{"formula": "orthorhombic RuCu3", "sg": "Pmmm, No. 47", "xc": "PBEsol", "remark": "without LO-TO splitting", "ω_max(Γ) [cm⁻¹]": 255}
{"formula": "hexagonal MoTaS2Se2", "sg": "P-6m2, No. 187", "xc": "rVV10", "remark": "without LO-TO splitting", "ω_max(Γ) [cm⁻¹]": 377}
{"formula": "In4Al2PSb5", "sg": "P3m1", "xc": "r2SCAN", "remark": "without LO-TO splitting", "ω_max(Γ) [cm⁻¹]": 335}
{"formula": "Cs3ReO4", "sg": "I-42m", "xc": "r²SCAN+D3(BJ)", "remark": "without LO-TO splitting", "ω_max(Γ) [cm⁻¹]": 856}
{"formula": "rhombohedral Ti3In2", "sg": "R-3m, No. 166", "xc": "r2SCAN", "remark": "doubtful; without LO-TO splitting", "ω_max(Γ) [cm⁻¹]": 243}
{"formula": "ZrSe5", "sg": "Cmcm", "case": "-2.4% uniaxial strain along [001], other dimensions held", "xc": "optPBE-vdW", "remark": "without LO-TO splitting", "ω_max(Γ) [cm⁻¹]": 289}
{"formula": "CaAu2O4", "sg": "I41/a", "xc": "B3LYP", "remark": "without LO-TO splitting", "ω_max(Γ) [cm⁻¹]": 632}
{"formula": "GaAl4PAs4", "sg": "Imm2", "case": "at 6 GPa", "xc": "PBEsol", "remark": "without LO-TO splitting", "ω_max(Γ) [cm⁻¹]": 464}
{"formula": "CaLaAsTe", "sg": "R3m", "xc": "LDA", "remark": "without LO-TO splitting", "ω_max(Γ) [cm⁻¹]": 209}
{"formula": "monoclinic Ge5Si3", "sg": "Pm, No. 6", "xc": "PBEsol", "remark": "without LO-TO splitting", "ω_max(Γ) [cm⁻¹]": 401}
{"formula": "TeO2", "sg": "P-1", "xc": "r²SCAN+rVV10", "remark": "without LO-TO splitting", "ω_max(Γ) [cm⁻¹]": 733, "expt.": "TeO2 (P43212): highest zone-centre phonon 786 cm⁻¹ (single crystal, 85 K, Raman scattering)"}
{"formula": "MoPdNi2Ge2", "sg": "P4mm", "case": "-1.5% uniaxial strain along [001]", "xc": "r2SCAN", "remark": "without LO-TO splitting", "ω_max(Γ) [cm⁻¹]": 284}
{"formula": "tetragonal Ga4CO4", "sg": "I-4, No. 82", "xc": "r2SCAN", "remark": "without LO-TO splitting", "ω_max(Γ) [cm⁻¹]": 777}
{"formula": "cubic LiCu3TiTe4", "sg": "P-43m, No. 215", "case": "ε_biax = +1.5% in the (111) plane", "xc": "PET-MAD-S 1.6 (machine-learned potential)", "remark": "without LO-TO splitting", "ω_max(Γ) [cm⁻¹]": 305}
{"formula": "tetragonal Cs2GeCl5I", "sg": "I4mm, No. 107", "xc": "BEEF-vdW", "remark": "without LO-TO splitting", "ω_max(Γ) [cm⁻¹]": 272}
{"formula": "monoclinic BaAg2SiSeS3", "sg": "Cm, No. 8", "xc": "r2SCAN", "remark": "without LO-TO splitting", "ω_max(Γ) [cm⁻¹]": 513}
{"formula": "Ga3PSb2", "sg": "P3m1", "case": "+1.5% shear strain between [0001] and [11-20]", "xc": "PET-OMat-S (machine-learned potential)", "remark": "without LO-TO splitting", "ω_max(Γ) [cm⁻¹]": 325}
{"formula": "trigonal Zr2SnSSe5", "sg": "P3m1, No. 156", "xc": "r²SCAN+D3(BJ)", "remark": "without LO-TO splitting", "ω_max(Γ) [cm⁻¹]": 312}
{"formula": "BaAg6O4", "sg": "Pnna", "xc": "r2SCAN", "remark": "without LO-TO splitting", "ω_max(Γ) [cm⁻¹]": 536}
{"formula": "Zr4CuGa", "sg": "P4/mcc", "xc": "MACE-MPA-0 (machine-learned potential)", "remark": "without LO-TO splitting", "ω_max(Γ) [cm⁻¹]": 181}
{"formula": "delafossite AgAlO2", "sg": "R-3m, No. 166", "xc": "r2SCAN", "remark": "without LO-TO splitting", "ω_max(Γ) [cm⁻¹]": 713, "expt.": "highest zone-centre phonon 711 cm⁻¹ (3-layer polytype, powder, Raman)"}
{"formula": "TaF4", "sg": "I4/mmm", "xc": "HSE06+D3(BJ)", "remark": "without LO-TO splitting", "ω_max(Γ) [cm⁻¹]": 671}
{"formula": "hexagonal NaAgS", "sg": "P63/mmc, No. 194", "xc": "PBEsol", "remark": "without LO-TO splitting", "ω_max(Γ) [cm⁻¹]": 222}
{"formula": "tetragonal LiFeAs", "sg": "P4/nmm, No. 129", "xc": "r2SCAN", "remark": "without LO-TO splitting", "ω_max(Γ) [cm⁻¹]": 331, "expt.": "highest zone-centre phonon 328 cm⁻¹ (tetragonal 111-type, single crystal, 300 K, polarised Raman scattering)"}